Computed values

formula	space group	case	functional	remark	result	experimental value
CaLa2Sb2	P4/mbm	-	r²SCAN+rVV10	-	imaginary part of the interband dielectric function at 0.5 eV 14; imaginary part of the interband dielectric function at 0.75 eV 15; imaginary part of the interband dielectric function at 1 eV 15; imaginary part of the interband dielectric function at 1.25 eV 13; imaginary part of the interband dielectric function at 1.5 eV 12; imaginary part of the interband dielectric function at 2 eV 11	-
I6K2O18Pt	R-3	electrons as charge carriers	r²SCAN + spin-orbit coupling	The electrons are so heavy that they may hop rather than move in bands, which the calculation assumes	Seebeck coefficient (1e+18 cm⁻³ doping, 600 K) -795 μV/K; Seebeck coefficient (1e+19 cm⁻³ doping, 600 K) -596 μV/K; Seebeck coefficient (1e+20 cm⁻³ doping, 600 K) -398 μV/K; Seebeck coefficient (1e+21 cm⁻³ doping, 600 K) -196 μV/K	-
CoNiZn2	P4/mmm	-	DFT (PBEsol)	-	electronic DOS in a window of about ±0.2 eV centered on the Fermi energy 0.944 states/eV per atom; mean Fermi velocity ⟨vF⟩ 2.783 10⁵ m/s; spin polarization around the Fermi energy -63.00 %; largest local magnetic moment (spin contribution) 1.045 μ_B	-
Al3Co2Rh	Cmmm	at the lattice parameters of Ru2RhAl3	r2SCAN meta-GGA	without LO-TO splitting	ω_max(Γ) 328 1/cm	-
Al4W	Cm	-	rVV10	-	magnetic moment per atom 0.00 μB/atom	-
MoRhTa4	P4/mmm	-	r2SCAN meta-GGA	-	CIELAB lightness L* 82; a* 1; CIELAB b* 6; colour coordinate C* (CIELAB) 6	-
Ca2CuNi2	Cmce	(010) face, NSP calculation	r²SCAN+rVV10	-	vacuum work function 2.82 eV	-
BiInTe2	R3m	-	r²SCAN+rVV10	-	shortest Bi–Te bond length 3.12 Å; shortest In–Te bond length 3.24 Å	-
BiCuO2	P21/m	electrons	HSE06 + spin-orbit coupling	-	peak τ-scaled power factor σS²/τ at 300 K under the constraint abs(S) ≥ 100 μV K⁻¹ 3.0 ×10¹⁰ W/(m K² s); peak τ-scaled power factor σS²/τ at 600 K under the constraint abs(S) ≥ 100 μV K⁻¹ 8.3 ×10¹⁰ W/(m K² s); peak τ-scaled power factor σS²/τ at 900 K under the constraint abs(S) ≥ 100 μV K⁻¹ 23 ×10¹⁰ W/(m K² s)	-
CoHf3Ru2	P4/mmm	-	r²SCAN + spin-orbit coupling	-	magnetocrystalline anisotropy energy per unit volume 0.64 MJ/m³; magneto-crystalline anisotropy energy E_MCA 0.40 meV per magnetic atom; spin-only saturation magnetization μ₀M_s 0.13 T	-
YbRuIrGe2	I-4m2	-	r2SCAN meta-GGA	-	mean ε2 over 800–2500 nm (interband only, no Drude term) 24	-
chalcopyrite As2SiZn	I-42d	hole carriers	PBEsol on HSE06 bands + spin-orbit coupling	-	300 K drift mobility 690 cm²/Vs; weighted mobility μw at 300 K 150 cm²/Vs; diffusion constant at 300 K 18 cm²/s; momentum relaxation time at 300 K 150 fs; acoustic-mode share of the electrical resistance to the nearest 5 per cent 10; transport effective mass at 300 K 0.38 m_e	-
Al2Si2O5(OH)4	Cc	-	r²SCAN+rVV10	-	bulk modulus 50 GPa	Al2Si2O5(OH)4 (P1): bulk modulus 66.39 GPa (powder, synchrotron X-ray diffraction in a diamond anvil cell to 3 GPa)
C2Hf2Ta	C2/c	-	r2SCAN meta-GGA	metallic, and in good metals electrons carry most of the heat	K/μ 1.48; compressional wave velocity 5.46 km s⁻¹; transverse acoustic velocity 3.26 km s⁻¹; Debye velocity 3.60 km s⁻¹; Debye temperature 442 K; minimum phonon thermal conductivity 1.1 W/m-K	-
Cl6CsMgMo	P312	-	r²SCAN+U+rVV10	-	shortest Mo–Cl bond length 2.47 Å; shortest Mg–Cl bond length 2.50 Å; shortest Cs–Cl bond length 3.42 Å	-
Mn2S5SiZn	Cmm2	-	r²SCAN+rVV10	-	largest atomic magnetic moment 4.09 μ_B; net magnetization 0.00 T; magnetic energy difference ΔE = E_other − EFM (lowest-energy other order) -130 meV per magnetic atom	-
H6KRuY	F-43m	-	r2SCAN meta-GGA	-	number of electrons in occupied 1s states per H atom 1.2; occupied H 1s band center relative to the valence band maximum -2.73 eV	-
AlBaOSr2	P4/mmm	-	r²SCAN+rVV10	-	average volume of barium atoms by Bader partitioning 29.4 Å3; average volume of strontium atoms by Bader partitioning 21.9 Å3; average volume of aluminum atoms by Bader partitioning 54.8 Å3; average volume of oxygen atoms by Bader partitioning 16.8 Å3	-
(LuxBi1−x)2Sn2O7 (x = 0.1)	Fd-3m	random substitutional alloy	r2SCAN meta-GGA	The cell didn't keep the structure that is given, since the atoms of one kind of site moved 0.35 Å together, so its values are those of a distorted form	formation energy from the elements -1.75 eV atom⁻¹	-
Bi2Eu3F4S4	I4/mmm	(103) face, terminated by S (out of SF), with Bi, F (out of SF) and Eu beneath	r²SCAN+rVV10	-	average surface stress (fxx + fyy)/2 (positive in tension) 1.2 N/m	-
CdCuY	I4mm	-	optB88-vdW	-	cell volume per atom 20.7 A^3/atom	-
TiU2	P6/mmm	-	r2SCAN meta-GGA	-	computed Eg 0.00 eV	-
NASICON-type As3Hf2NaO12	-	-	r2SCAN meta-GGA	-	number of electrons in occupied 5d states per Hf atom 1.7; occupied Hf 5d band center relative to the valence band maximum -3.39 eV; number of electrons in occupied 4s states per As atom 0.5; occupied As 4s band center relative to the valence band maximum -8.38 eV; number of electrons in occupied 4p states per As atom 1.1; occupied As 4p band center relative to the valence band maximum -4.68 eV	-
F6PdSrZn	P312	(10-11) face, F-terminated, with F and Zn beneath and, on the other side, F-terminated, with F and Pd beneath	r2SCAN meta-GGA	-	mean surface excess energy per unit area 0.47 J m⁻²; energy of occupied surface states above the valence band maximum 0.51 eV; empty surface state depth below EC 0.14 eV; average of the principal surface stresses (mean of both faces, tension positive) 0.9 N/m	-